Computed values

DFT-r2SCAN predicts that NaLiHg2 (Cmcm) has a magnetization M of 0.00 Bohr magnetons per atom. r2SCAN+rVV10 gives PbCdO3 (R-3) a magnetization M of 0.00 Bohr magnetons per atom. r2SCAN+rVV10 gives monoclinic NbI3Br (P21/c) a magnetization M of 0.00 Bohr magnetons per atom. r2SCAN+rVV10 gives rhombohedral sodium chromium bromide NaCrBr3 (R3c) a magnetization M of 0.80 Bohr magnetons per atom. DFT-HSE06 gives triclinic manganese vanadium oxide MnVO3 (P1) a magnetization M of 1.20 Bohr magnetons per atom. DFT-HSE06 gives hexagonal lanthanum lutetium chloride La2LuCl9 (P63) a magnetization M of 0.00 Bohr magnetons per atom. r2SCAN0 gives monoclinic RbB2F7 (Cm) a magnetization M of 0.00 Bohr magnetons per atom. HSEsol gives tetragonal magnesium tin selenide Mg2SnSe4 (I-4) a magnetization M of 0.00 Bohr magnetons per atom. DFT-r2SCAN gives orthorhombic thulium iridium boride Tm2Ir5B4 (Fmmm) (remark: 4f moments left out) a magnetization M of 0.00 Bohr magnetons per atom. DFT-HSE06 gives cubic cesium thallium fluoride Cs3TlF4 (Pm-3m) a magnetization M of 0.00 Bohr magnetons per atom. r2SCAN+U predicts that tetragonal iron fluoride FeF2 (I41/amd) has a magnetization M of 0.00 Bohr magnetons per atom. In experiments on FeF2 (amorphous), the saturation moment per atom is 1.3 μB (film, approximate; saturated at high field, below 21 K, magnetization). DFT-r2SCAN gives KCdScTe3 (Cmmm) a magnetization M of 0.00 Bohr magnetons per atom. DFT-PBE gives orthorhombic sodium manganese iron hydride NaMnFeH7 (Imm2) a magnetization M of 0.50 Bohr magnetons per atom. DFT-r2SCAN gives half-Heusler TiNiGe (F-43m) a magnetization M of 0.00 Bohr magnetons per atom. DFT-r2SCAN gives Co2HfGa (Fm-3m) a magnetization M of 0.00 Bohr magnetons per atom. Measurements on it find a saturation moment per atom of 0.15 μB. DFT-r2SCAN gives Y3AlO6 (Cmc21) a magnetization M of 0.00 Bohr magnetons per atom.